| crystal | symmetry | system | theory | remark | result | experimental value |
|---|---|---|---|---|---|---|
| In3GaAl2P6 | P3m1 | - | PET-MAD-S 1.6+D3(BJ) (machine-learned potential) | - | frequency of the lowest Γ-point optical mode (negative values denote imaginary frequencies) 38.37 cm⁻¹; mean κ_lat (T = 300 K) 28.67 W/mK; lattice thermal conductivity perpendicular to the c axis at room temperature 33.96 W/mK; c-axis lattice thermal conductivity at room temperature 18.09 W/mK; Tr(κL)/3 at room temperature with zero isotopic mass variance 28.91 W/mK | - |
| VGe2 on β-Ga2O3 (001) | - | - | r2SCAN meta-GGA | - | energy per unit interface area 0.85 J/m² | - |
| Ag6AuBa12 | R-3 | - | r2SCAN meta-GGA | - | cell volume per atom 46.9 Å3/atom | - |
| ordered CdGe0.5Si0.5As2 | I-4 | H_i defect | r2SCAN+rVV10 with HSE06 band edges | - | trap level Et − Ev (+1/-1) 0.70 eV; trap depth Ec − Et (+1/-1) 0.31 eV | - |
| F9KNi2Ra2 | R3m | - | r2SCAN+U | - | TC 32 K; molecular-field ordering temperature 92 K; Curie–Weiss θ -98 K; magnon bandwidth 24 meV | - |
| Co2ZnZr | Fm-3m | - | r2SCAN meta-GGA | - | cell volume per atom 13.9 Å3/atom | - |
| AlBCaO4 | Ccc2 | Mg_Al defect | r2SCAN with HSE06 band edges | further charges may be stable | 0–0 transition energy for electron capture starting from charge state 0 4.21 eV; Franck-Condon shift dFC for capture of an electron by a center of charge 0 1.32 eV; average vibrational quantum for electron capture by a centre of charge 0 74 meV; S (Huang–Rhys, lower bound) for e⁻ capture at q = 0 17.9; classical electron capture barrier for charge state 0 1.58 eV; photoluminescence peak energy for radiative recombination of a conduction-band electron with the defect in charge state 0 2.89 eV | - |
| Mg7YZn5 | Imm2 | - | r2SCAN meta-GGA | - | Im ε_inter at ħω = 0.5 eV 101; Im ε_inter at ħω = 0.75 eV 72; Im ε_inter at ħω = 1 eV 48; Im ε_inter at ħω = 1.25 eV 50; Im ε_inter at ħω = 1.5 eV 50; Im ε_inter at ħω = 2 eV 30 | - |
| InLa2Pd2 | P4/mbm | - | r2SCAN meta-GGA | - | modulus of rigidity (G) 27.6 GPa; elastic modulus 73.7 GPa; Poisson ratio 0.34; ρ 8.09 g/cm³; modulus of hydrostatic compression 75.2 GPa; universal elastic anisotropy index 0.35 | bulk modulus = 48 GPa (linear compressibilities under hydrostatic pressure) |
| F8Na2U | I4/mmm | - | r2SCAN meta-GGA | - | Fröhlich α (holes) 8.53; average energy of the polar longitudinal-optic modes 48 meV | - |
| Ce3NiSi3 | Imm2 | - | r2SCAN meta-GGA | - | ρ × λ (worst axis) 104 ×10⁻¹⁶ Ω m²; spin polarisation of the current -19 % | - |
| CoNi3Si4 | P2_1/m | neutral V_Ni defect, Wyckoff position 2e at (0.51, 0.25, 0.6), Ni-rich limit | r2SCAN meta-GGA | - | E_form 2.12 eV | - |
| C2/m Ga4GeO8(001) on R-3m CuFeO2(01-12) | - | - | r2SCAN+rVV10 | - | interfacial work of separation 1.71 J/m²; minimum interfacial distance 1.92 Å; interface dipole potential step ΔV 1.08 eV | - |
| AgCu2Pd | P4/mmm | - | DFT-LDA | - | calculated band gap 0.00 eV | - |
| Pd3AuBi6Sb2 | R-3 | - | r2SCAN+rVV10 | - | formation energy from the elements -0.18 eV/atom | - |
| BeCdTe2 | I-42d | Te_i defect, Δμ at the growth limit of lowest defect ΔHf | r2SCAN+rVV10 with HSE06 band edges | - | defect formation energy at the valence band maximum (q = +2) 2.17 eV; defect formation energy at the valence band maximum (q = +1) 2.23 eV; defect formation energy at the valence band maximum (q = 0) 2.62 eV; defect formation energy at the valence band maximum (q = -1) 4.96 eV; defect formation energy at the valence band maximum (q = -2) 7.44 eV | - |
| NaLiSnO3 | C2/m | - | r2SCAN meta-GGA | - | closest Sn–O contact distance 2.07 Å; closest Li–O contact distance 2.09 Å; closest Na–O contact distance 2.35 Å | - |
| ScPd3 (100)/CuBS2 (110) | - | - | r2SCAN+rVV10 | this method failed a lab check: work of separation | interfacial work of separation 1.63 J/m² | - |
| KNiO | Fmmm | - | r2SCAN meta-GGA | - | bulk modulus K 34 GPa | - |
| AlNY3 | Pm-3m | (100) surface plane, Y2N termination above YAl | r2SCAN meta-GGA | - | E_vac − EF 3.17 eV | - |
| F5KRbSb | Cmcm | - | r2SCAN+rVV10 | - | closest Sb–F contact distance 1.97 Å; closest K–F contact distance 2.59 Å; closest Rb–F contact distance 2.89 Å | - |
| Mg2Zr | Cmcm | - | r2SCAN meta-GGA | - | reflectivity at 450 nm 63 %; reflectivity at 550 nm 62 %; reflectivity at 633 nm 64 %; reflectivity at 650 nm 64 % | - |
| cadmium monosulfide | P6_3mc | free carriers (electrons) | HSE06 with spin–orbit coupling | - | 300 K Seebeck coefficient when doped to 1e+18 carriers per cubic centimeter -272 μV/K; 300 K Seebeck coefficient when doped to 1e+19 carriers per cubic centimeter -105 μV/K | - |
| Al2AsCuSe2 | I-4m2 | - | r2SCAN meta-GGA | - | root-mean-square displacement of Cu along one axis at 0 K 0.054 Å; root-mean-square displacement of Al along one axis at 0 K 0.052 Å; root-mean-square displacement of As along one axis at 0 K 0.041 Å; root-mean-square displacement of Se along one axis at 0 K 0.042 Å | - |
| AlNi4Sc | F-43m | - | r2SCAN meta-GGA | - | EFG Vzz (Sc) 0.00 ×10²¹ V/m²; EFG Vzz (Ni) -4.13 ×10²¹ V/m²; quadrupole asymmetry parameter for nickel 0.00; unsigned quadrupole coupling constant (QCC) of Ni 16.2 MHz; maximum nickel nuclear quadrupole resonance (NQR) frequency 8.09 MHz; EFG Vzz (Al) 0.00 ×10²¹ V/m² | - |
| Al3Pd2Ru | P4/mmm | - | r2SCAN meta-GGA | - | PDOS(EF) of ruthenium 4d orbitals per eV per atom of Ru 0.31; PDOS(EF) of palladium 4d orbitals per eV per atom of Pd 0.18; PDOS(EF) of aluminum 3p orbitals per eV per atom of Al 0.21 | - |
| MnCo2Ge | Fm-3m | at 5 GPa | HISS | doubtful | frequency of the lowest Γ-point optical mode (negative values denote imaginary frequencies) 186.5 cm⁻¹ | - |
| PdPtGe | P4/nmm | - | DFT-LDA | - | electronic density of states near the Fermi level (within about 0.2 eV) 0.150 states/eV per atom | - |
| GaTe | R3m | - | SOGGA | doubtful: it includes the strain energy of another functional's geometry | formation energy from the elements -0.27 eV/atom | GaTe (C2/m): formation enthalpy = -78 kJ/mol (298 K, calorimetry) |
| Ti2NbGaH | P4/mmm | - | DFT (PBEsol) | - | modulus of rigidity (G) 61 GPa; elastic modulus 161 GPa | - |
| Hg2Mg2O6Ru | C2/m | - | r2SCAN meta-GGA | - | unsigned quadrupole coupling constant (QCC) of Ru 40.2 MHz; maximum ruthenium nuclear quadrupole resonance (NQR) frequency 11.8 MHz | - |
| Ag18N6O18PdSe5 | P1 | - | r2SCAN meta-GGA | - | ρ 6.64 g/cm³; cohesive energy per atom 3.10 eV/atom | - |